Calculated properties

crystal & symmetry & system & theory & remark & result & experiment \\
\hline
tetragonal Ba2Cu3AuSb4 & P-4m2 & - & r2SCAN & - & reflectance at 450 nm 49 %; reflectance at 550 nm 46 %; reflectance at 633 nm 38 %; reflectance at 650 nm 37 % & - \\
monoclinic Ba2Mg3Ga2 & C2/m & - & r2SCAN & - & net magnetization 0.022 T; electron spin polarisation at εF 16 % & - \\
O3-LiCoO2 & - & - & vdW-DF3-opt2 & without LO-TO splitting & highest optical phonon frequency at Γ 580 1/cm & highest zone-centre phonon = 595 cm⁻¹ (rhombohedral layered, Raman spectroscopy) \\
trigonal MnAm6Si2S14 & P3 & - & r2SCAN & - & nearest-neighbour Si–S distance 2.08 angstrom; nearest-neighbour Mn–S distance 2.48 angstrom; nearest-neighbour Am–S distance 2.77 angstrom & - \\
orthorhombic CdZn3Se4 & Amm2 & at 300 K & r2SCAN+rVV10 & - & lattice thermal conductivity along the a axis 7.4 W m-1 K-1; lattice thermal conductivity along the b axis 6.6 W m-1 K-1; lattice thermal conductivity along the c axis 6.4 W m-1 K-1 & - \\
HgAl2Te4 & I-4 & - & r2SCAN+rVV10 & - & E_form -0.46 eV atom⁻¹ & - \\
tetragonal ScCoAl5 & P4/mmm & - & r2SCAN & without LO-TO splitting & highest optical phonon frequency at Γ 393 1/cm & - \\
tetragonal HfFeGa5 & P4/mmm & - & r2SCAN & metallic, and in good metals electrons carry most of the heat & bulk modulus divided by modulus of rigidity 1.88; speed of longitudinal sound waves 4.62 km s⁻¹; transverse acoustic velocity 2.58 km s⁻¹; average acoustic velocity 2.87 km s⁻¹; θD 339 K; κph,min 0.86 W m-1 K-1 & - \\
La5Y3O12 & I212121 & - & r2SCAN & - & C44 53.2 GPa; C55 53.6 GPa; C66 54.5 GPa & - \\
Sc6Cu7Zn16 & Fm-3m & - & r2SCAN & - & Sc-3d N(EF) per eV per Sc atom 0.91; Cu-3d N(EF) per eV per Cu atom 0.064; Zn-3d N(EF) per eV per Zn atom 0.008 & - \\
BaCdOSe & P63mc & - & r2SCAN+rVV10 & - & E_form -1.90 eV atom⁻¹ & - \\
CsBaCo2Br8 & P-1 & - & r2SCAN+U+rVV10 & - & mean Bader atomic volume of cesium 39.6 Å^3; mean Bader atomic volume of barium 28.9 Å^3; mean Bader atomic volume of cobalt 13.8 Å^3; mean Bader atomic volume of bromine 40.6 Å^3 & - \\